Simulation summary

r2SCAN run on Ti2AgAl [P4/mmm] finished: convex hull distance ΔE_hull = 51 meV per atom, E_coh = 4.17 eV atom⁻¹, electronic density of states at the Fermi level N(EF) = 0.59 per eV per atom, unrenormalized Sommerfeld coefficient γ0 = 5.56 mJ/(mol K²), density = 5.77 g/cm³
PBEsol+DMFT run on C54 TiSi2 [Fddd], under uniaxial strain of +2.4% in the [001] direction, other dimensions fixed finished: electronic specific heat coefficient = 3.048 mJ/(mol K²); vs observed: TiSi2 (Fddd): Sommerfeld coefficient = 3.36 mJ/(mol K²) (from 1.6 to 22 K, from the heat capacity, on a single crystal)
r2SCAN run on Sc2CuGa [P4/mmm] finished: convex hull distance ΔE_hull = 19 meV per atom, E_coh = 4.18 eV atom⁻¹, electronic density of states at the Fermi level N(EF) = 0.58 per eV per atom, unrenormalized Sommerfeld coefficient γ0 = 5.52 mJ/(mol K²), density = 5.19 g/cm³
r2SCAN run on Pt5Au [P4/mmm] finished: convex hull distance ΔE_hull = 26 meV per atom, E_coh = 5.28 eV atom⁻¹, electronic density of states at the Fermi level N(EF) = 1.23 per eV per atom, unrenormalized Sommerfeld coefficient γ0 = 17.40 mJ/(mol K²), density = 20.72 g/cm³
r2SCAN+rVV10 run on KPrTe2 [R-3m] finished: S_vib(50 K) = 32.0 J/(mol K), S_vib(100 K) = 80.8 J/(mol K), S_vib(200 K) = 143.6 J/(mol K), S_vib(298 K) = 182.4 J/(mol K), S_vib(600 K) = 251.2 J/(mol K), S_vib(1000 K) = 302.0 J/(mol K)
r2SCAN+rVV10 run on La4GeTe2Se [P2/m] finished: convex hull distance ΔE_hull = 1 meV per atom, E_coh = 5.40 eV atom⁻¹, electronic density of states at the Fermi level N(EF) = 0.44 per eV per atom, unrenormalized Sommerfeld coefficient γ0 = 8.24 mJ/(mol K²), density = 6.31 g/cm³, DFT+SOC formation energy = -1.813 eV atom⁻¹
r2SCAN run on AcNiGa2 [Cmmm] finished: convex hull distance ΔE_hull = 14 meV per atom, E_coh = 4.06 eV atom⁻¹, electronic density of states at the Fermi level N(EF) = 0.68 per eV per atom, unrenormalized Sommerfeld coefficient γ0 = 6.44 mJ/(mol K²), density = 8.36 g/cm³, DFT+SOC formation energy = -0.601 eV atom⁻¹
r2SCAN run on PtIn2 with Au on 1 of 7 Pt sites finished: (V_compound − V_elements)/V_elements = -2.72 %, heat of formation = -0.569 eV/atom, energy relative to competing phases = -0.0034 eV/atom
r2SCAN, harmonic run on Hf6CoSb2 [P-62m], element: Co finished: edge wavenumber ratio ν_high/ν_low for the first gap in the r2SCAN lattice vibration spectrum (1 in the absence of a gap) = 1, zero-point energy (r2SCAN) = 24.0 meV per atom, DFT (r2SCAN) vibrational entropy at T = 298 K = 350.1 J/(mol K), r2SCAN Co-projected mean phonon frequency ⟨ω⟩ = 174 1/cm, r²SCAN average force constant of cobalt = 112 N/m, RMS displacement of Co along one axis at 0 K (r2SCAN) = 0.0433 Å
PBEsol+DMFT run on HfTiAu2 [P4mm], at a pressure of 5 GPa finished: electronic specific heat coefficient = 5.112 mJ/(mol K²)
r2SCAN run on Ca2BiZnO5 [Cmc21] finished: constant-volume heat capacity at 50 K = 34.2 J/(mol K), constant-volume heat capacity at 100 K = 90.0 J/(mol K), constant-volume heat capacity at 200 K = 161.1 J/(mol K), constant-volume heat capacity at 298 K = 190.8 J/(mol K), constant-volume heat capacity at 600 K = 215.1 J/(mol K), constant-volume heat capacity at 1000 K = 221.4 J/(mol K)
r2SCAN run on Ta4Nb3W2 [C2/m] finished: convex hull distance ΔE_hull = 37 meV per atom, E_coh = 7.47 eV atom⁻¹, electronic density of states at the Fermi level N(EF) = 1.04 per eV per atom, unrenormalized Sommerfeld coefficient γ0 = 22.14 mJ/(mol K²), density = 14.47 g/cm³, DFT+SOC formation energy = -0.012 eV atom⁻¹